Calculated properties

Compound & Symmetry & Case & Theory & Remark & Result & lab value \\
\hline
Lu & P6_3/mmc & - & r2SCAN & without LO-TO splitting & maximum zone-center phonon frequency (no LO-TO splitting) 128 cm⁻¹ & - \\
PdCu2H2 & P-3m1 & - & r2SCAN & - & D_calc 8.90 g/cm³; decomposition energy (negative if stable) 150 meV/atom; cohesive energy 3.23 eV per atom; DOS at the Fermi level 0.21 per eV per atom & - \\
ordered Ba0.5Sr0.5HfS3 & P-6m2 & - & PET-OMAD-S (machine-learned potential) & - & atomic volume 23.7 Å3/atom & - \\
zinc-blende CdTe & - & under 3 GPa pressure & PBEsol & without LO-TO splitting & maximum zone-center phonon frequency (no LO-TO splitting) 158 cm⁻¹ & CdTe (F-43m) at ambient pressure: highest zone-centre phonon = 141 cm⁻¹ (Raman scattering) \\
CoAl2 & Cmcm & in the TiAl2 lattice & PBE & - & calculated band gap Eg 0.00 eV & - \\
CsAuS3 & C2/m & - & r²SCAN+rVV10 & - & atomic volume 30.0 Å3/atom & - \\
LaTeCl & Pnma & - & PBE & - & atomic volume 28.7 Å3/atom & - \\
Sc2MgCu2 & Cmmm & - & r2SCAN & - & D_calc 4.31 g/cm³; decomposition energy (negative if stable) 22 meV/atom; cohesive energy 3.71 eV per atom; DOS at the Fermi level 0.68 per eV per atom & - \\
Na3Al3(PO4)4 & P2_1/c & - & r2SCAN & - & ΔHf -2.73 eV per atom & - \\
ordered Si0.5Ge0.5 & P-6m2 & biaxially strained by -2.4% in the (10-10) plane & WC & - & atomic volume 20.7 Å3/atom & - \\
TiSb & P6/mmm & - & r2SCAN & - & intrinsic resistivity at 300 K 38.4 micro-ohm cm & - \\
Mg6Ta2CdC & P-3m1 & - & r2SCAN & - & calculated band gap Eg 0.00 eV & - \\
MgZn2O3 & I4/mmm & -0.75% uniaxial strain along [001] & PBEsol & - & lowest Γ-point phonon frequency excluding acoustic modes (imaginary reported as negative) 126.2 cm⁻¹; mean phonon thermal conductivity κph at a temperature of 300 K 11.94 W m⁻¹ K⁻¹; orientation-averaged phonon thermal conductivity at 300 K for isotopically pure material 12.10 W m⁻¹ K⁻¹ & - \\
Sc3RuC4 & Immm & - & r²SCAN, for the best-conducting or the mean polarisation & - & lowest plasmon resonance energy (max-conductivity or avg. polarization) 13.99 eV & - \\
Cr2Be3B & P6_3/mmc & - & PBEsol & - & calculated band gap Eg 0.00 eV & - \\
ZrTi2O & Cmmm & - & r2SCAN & - & calculated band gap Eg 0.00 eV & - \\